At2Pb [R-3m]
functional: r²SCAN+rVV10
volume per atom: 44.8 Å³ per atom

V2NiSi2 [P4/mbm]
functional: DFT (LDA)
volume per atom: 12.1 Å³ per atom

GaGeV4 [P4/mmm]
functional: DFT (r2SCAN)
volume per atom: 13.9 Å³ per atom

CuMn2Pt3 [Pmmm]
functional: DFT (r2SCAN)
volume per atom: 14.3 Å³ per atom

Au6LaSr2 [P6/mmm]
functional: DFT (r2SCAN)
volume per atom: 25.0 Å³ per atom

PbTi2SiO6 [Fm-3m], at 8 GPa
functional: DFT-PBEsol
volume per atom: 11.2 Å³ per atom

GeNi2Ti [P6_3/mmc]
functional: DFT (LDA)
volume per atom: 12.5 Å³ per atom

CrGdO6S [P-31c]
functional: r²SCAN+U
volume per atom: 11.0 Å³ per atom

CoCsF6V [P-1]
functional: r²SCAN+U
volume per atom: 15.9 Å³ per atom

NaRbTe [P4/nmm]
functional: SevenNet-0 (machine-learned potential)
remark: doubtful: it relaxed to a cell whose proportions differ from the given one's by over 8%
volume per atom: 38.4 Å³ per atom

Cs2O [Pnma]
functional: SCAN
volume per atom: 30.4 Å³ per atom
experimental value: Cs2O (R-3m): volume 33.10 Å³/atom (diffraction)

CdCl2 [R-3m]
functional: optB86b-vdW
volume per atom: 24.9 Å³ per atom
experimental value: volume 24.94 Å³/atom (diffraction)

VF3 [P21/c]
functional: r²SCAN+U
volume per atom: 12.4 Å³ per atom
experimental value: VF3 (R-3c): volume 12.95 Å³/atom (diffraction)

Ti2Cu3 [I4/mmm]
functional: EAM (force field)
volume per atom: 14.2 Å³ per atom
experimental value: volume 13.77 Å³/atom (diffraction)

As6GeHf4Pb [I-42m]
functional: LAK
volume per atom: 20.4 Å³ per atom

GeMn2 [P6_3/mmc]
functional: PET-OMat-S (machine-learned potential)
volume per atom: 13.0 Å³ per atom

Sc7In [Fm-3m]
functional: PET-OMAD-S (machine-learned potential)
volume per atom: 23.0 Å³ per atom

Ba2N2F [C2/c], +2% biaxial strain in the (001) plane
functional: DFT-PBEsol
volume per atom: 19.7 Å³ per atom

FGa3HO6Sc2 [P2/m]
functional: DFT (r2SCAN)
volume per atom: 14.9 Å³ per atom

Al3Ca3NiSi2 [P-62m]
functional: DFT (r2SCAN)
volume per atom: 19.5 Å³ per atom

Cd5S2SeTe2 [I4mm], at 2 GPa
functional: DFT-PBEsol
volume per atom: 22.7 Å³ per atom

CdSnSbP [I212121]
functional: r²SCAN+rVV10
volume per atom: 29.5 Å³ per atom

BiNb2Ni [P2_1/m], biaxial ε∥ = +0.5%, (010) plane
functional: DFT-PBEsol
volume per atom: 17.9 Å³ per atom

F6Hg3O2Sb [R-3m]
functional: r²SCAN+rVV10
volume per atom: 15.8 Å³ per atom

La4Sb2AsN2 [C2/m]
functional: r²SCAN+rVV10
volume per atom: 30.1 Å³ per atom

Cr2MoN4V [P-6m2], biaxial ε∥ = -1.5%, (0001) plane
functional: MACE-MPA-0 (machine-learned potential)
volume per atom: 8.8 Å³ per atom

BiNi2O4 [Fd-3m]
functional: r²SCAN+U
volume per atom: 12.1 Å³ per atom

HfRh2Zr6 [C2/m]
functional: DFT (r2SCAN)
volume per atom: 20.3 Å³ per atom

BaPbSn [P3m1]
functional: DFT (r2SCAN)
volume per atom: 37.1 Å³ per atom

inverse Heusler CoFe2Ga
functional: BEEF-vdW
volume per atom: 12.1 Å³ per atom
experimental value: CoFe2Ga (Fm-3m): volume 11.99 Å³/atom (diffraction)

BF15O3Te3 [P6_3/m], biaxial ε∥ = -3%, (0001) plane
functional: r²SCAN+D3(BJ)
volume per atom: 13.4 Å³ per atom
experimental value: unstrained BF15O3Te3 (P63/m): volume 15.40 Å³/atom (diffraction)

BaO6W2 [C2/m]
functional: hybrid DFT (HSE06)
volume per atom: 15.1 Å³ per atom